First-principles data

Within PBEsol, Ga5Al3PSb7 (Pmm2) is found to have a volume of 27.5 Å³/atom.
Measurements on Ba2SmInSe5 (Cmc21) find a volume of 29.67 Å³/atom (153 K, diffraction). Ba2SmInSe5 (Cmc21) was studied in LAK, where its volume equals 32.1 Å³/atom.
W$_4$VB$_6$ (Cmmm) was studied in SOGGA11, where its volume equals 9.9 Å³/atom.
Experimentally, ScSb (Fm-3m) has a volume of 24.87 Å³/atom (diffraction). ScSb (P2$_1$3) was studied in PBEsol, where its volume equals 22.8 Å³/atom.
Within r²SCAN, In$_4$BP$_4$Sb (R3m) (3 GPa) is found to have a volume of 23.7 Å³/atom.
Within optB88-vdW, Sn$_3$Pb$_3$Si$_2$ (P3m1) is found to have a volume of 34.5 Å³/atom.
Cr$_3$Co (Pm$\bar{3}$n) was studied in PBEsol, where its volume equals 11.0 Å³/atom.
Within LDA, CdAlInO4 (Imma) is found to have a volume of 11.8 Å³/atom.
Within r²SCAN, Sc$_4$ZrN$_2$ (C2/m) is found to have a volume of 16.8 Å³/atom.
Within PET-OMAD-S (machine-learned potential), TaReSi (P$\bar{6}$2m) is found to have a volume of 14.6 Å³/atom.
Experiment gives ZrSiO4 (I41/a) a volume of 10.09 Å³/atom (diffraction). reidite (ZrSiO$_4$) (I4$_1$/a) was studied in LAK, where its volume equals 10.1 Å³/atom.
TeAsI (P3m1) was studied in LDA, where its volume equals 30.5 Å³/atom.
Ge$_4$PbC$_3$ (P3m1) was studied in r²SCAN, where its volume equals 16.3 Å³/atom.
AgCu$_3$Au$_3$In (P$\bar{6}$m2) (3 GPa) was studied in MACE-MPA-0 (machine-learned potential), where its volume equals 16.1 Å³/atom.
Within r2SCAN+U, Ca$_2$BiFeO$_6$ (C2/m) is found to have a volume of 12.5 Å³/atom.
Within HSE06, Ba$_3$TiO$_5$ (P$\bar{4}$3m) is found to have a volume of 19.5 Å³/atom.
Within PET-OMat-S (machine-learned potential), Mg$_3$Pd$_2$CuGa$_3$ (P$\bar{6}$2m) is found to have a volume of 16.4 Å³/atom.
In experiments on YCl3 (C2/m), the volume is 31.05 Å³/atom (diffraction). YCl$_3$ (Pmmn) was studied in r²SCAN, where its volume equals 28.6 Å³/atom.
Pt$_2$NiAgAl$_6$ (P3m1) was studied in r²SCAN, where its volume equals 15.7 Å³/atom.
Ca8Mg2Al (Imm2) was studied in r²SCAN, where its volume equals 35.7 Å³/atom.
NiW$_2$O$_6$ (C2/m) was studied in r2SCAN+U, where its volume equals 11.8 Å³/atom.
Co2GaGe (P4/mmm) was studied in r²SCAN, where its volume equals 11.8 Å³/atom.
K3Dy2ErO6 (C2/m) was studied in r²SCAN, where its volume equals 15.8 Å³/atom.
Within B3LYP, NaBH4 (P42/nmc) is found to have a volume of 9.4 Å³/atom.
Within r²SCAN, NiRu$_5$ (Amm2) is found to have a volume of 13.1 Å³/atom.
Within PBEsol, MoNiCuAl (F$\bar{4}$3m) is found to have a volume of 12.8 Å³/atom.
Measurements on Ta4SiTe4 (Pbam) find a volume of 25.67 Å³/atom (diffraction). Ta$_4$SiTe$_4$ (Pbam) was studied in r2SCAN+rVV10, where its volume equals 26.2 Å³/atom.
Within r2SCAN+D3(BJ), ordered Ta$_2$Se$_{0.25}$S$_{0.75}$ (I4mm) is found to have a volume of 17.3 Å³/atom.
SnS2 (Pnnm) was studied in MACE-MPA-0 (machine-learned potential), where its volume equals 26.8 Å³/atom.
Within HSE12s, La$_4$Cu$_2$O (I4/mmm) is found to have a volume of 26.0 Å³/atom.
Hf$_3$Sc$_3$Rh$_4$In$_6$ (Amm2) was studied in GAM, where its volume equals 20.3 Å³/atom.
CuCo$_2$O$_4$ (P$\bar{1}$) was studied in r2SCAN+U, where its volume equals 9.7 Å³/atom.